Task: estimate the r2SCAN result for Sc4CoAg (space group F-43m, cubic).
Answer: Sc 3d electron count per atom (filled states) 1.9, centre of gravity of the occupied Sc 3d states with respect to the Fermi energy -1.26 eV, Co 3d electron count per atom (filled states) 8.0, centre of gravity of the occupied Co 3d states with respect to the Fermi energy -1.62 eV, Ag 4d electron count per atom (filled states) 9.7 and centre of gravity of the occupied Ag 4d states with respect to the Fermi energy -5.27 eV

Q: What does r2SCAN give for V2Rh3Zn (space group P4/mmm, tetragonal)?
A: The volume-normalized absorption cross section of a small nanosphere in water (400–700 nm) is 10 μm²/μm³ and the volume-normalized absorption cross section of a small nanosphere in water (700–1350 nm) is 3.2 μm²/μm³.

Q: What does r²SCAN+rVV10 give for CsK2PuI6 (space group R3, rhombohedral)?
A: The magnetisation μ0M is 0.12 T.

Task: estimate the r²SCAN+U result for NiPdO3 (space group R-3, rhombohedral) (temp. 600 K).
Answer: lattice contribution to the thermal conductivity along a within one grain of size 100 nm 8.0 W m-1 K-1, lattice thermal conductivity along the b axis within a single 100 nm grain 8.0 W m-1 K-1 and grain-interior phonon thermal conductivity parallel to c at 100 nm grain size 5.9 W m-1 K-1

Task: estimate the r²SCAN+U result for Ce3WO6Cl3 (space group P63/m).
Answer: in-plane electron effective mass m*ab 24 mₑ and me*[001] 2.5 mₑ

Q: What does r2SCAN give for Ca2Zn (space group I4/mcm, tetragonal)?
A: The nearest-neighbour bond length d(Ca–Zn) is 3.22 Å.

Q: What does r2SCAN give for Cd2Ru(CN)6 (space group P-31m, trigonal) (temp. 300 K)?
A: The isochoric heat capacity per unit volume is 1.90 MJ/(m³ K).

Q: What does HSE06 give for the (111) surface of CaMnF6 (space group Fm-3m) (ending in half a plane of Ca over 3 F, from the bulk band edges)?
A: The VBM depth below vacuum is 10.54 eV.

Q: What does HSE06 give for CsDyCdSe3 (space group Cmcm, orthorhombic)?
A: The average volume per atom is 32.3 A^3/atom.
When it is measured, the volume is 31.00 Å³/atom (153 K, diffraction).

Q: What does r²SCAN+rVV10 give for a hexagonal NiSb(0001)/tetragonal Ga2Te5(100) stack, coincidence cell 2?
A: The smallest cross-interface atomic separation is 2.54 Å and the interface dipole potential step ΔV is -0.933 eV.

Q: What does PET-OMat-S (machine-learned potential) give for ordered In0.75Al0.25As0.5Sb0.5 (space group P3m1, trigonal) (remark: without LO-TO splitting)?
A: The highest phonon wavenumber at q = 0 (without LO–TO splitting) is 321 cm⁻¹.

Q: What does HISS give for Ir2Ni (space group P-3m1, trigonal) (uniaxial strain ε = -1% along [11-20])?
A: The computed E_gap is 0.00 eV.

Task: estimate the HSE06 result for TaS2 (space group R3m).
Answer: computed monolayer energy gap 0.58 eV

Task: estimate the HSE06 result for C10H14DyN3O10 (space group P-1, triclinic) (remark: 4f levels left out).
Answer: computed E_gap 3.50 eV

Q: What does r2SCAN give for the (100) face of Ho5Mg24 (space group I-43m, cubic) (2 Mg termination above 2 Ho)?
A: The work function φ is 3.51 eV.

Task: estimate the r²SCAN with HSE06 band edges result for the point defect Al_Si in kyanite (Al2SiO5) (space group P-1, triclinic) (2i site at (0.31, 0.29, 0.67)) (remark: further charges may be stable).
Answer: E_ZPL (electron capture, initial charge 0) 5.72 eV, reorganisation energy λ for electron capture by a centre of charge 0 1.51 eV, average phonon energy ⟨ħω⟩ for electron trapping at a defect of charge 0 78 meV, lower limit of the Huang-Rhys parameter for electron capture at q = 0 19.5, classical energy barrier to non-radiative electron capture by the defect in charge state 0 2.92 eV and photoluminescence peak energy for radiative recombination of a conduction-band electron with the defect in charge state 0 4.21 eV